Within DFT-r2SCAN, α-LiNH2 (I-4) (remark: without LO-TO splitting) is found to have an ω_max(Γ) of 3507 cm-1. In the lab, LiNH2 (I-4) shows a highest zone-centre phonon of 3324 cm⁻¹ (tetragonal lithium amide, powder, Raman microscopy).
An atomically thin sheet of NbTe2 was studied in DFT-PBE (remark: without LO-TO splitting), where its ω_max(Γ) equals 243 cm-1.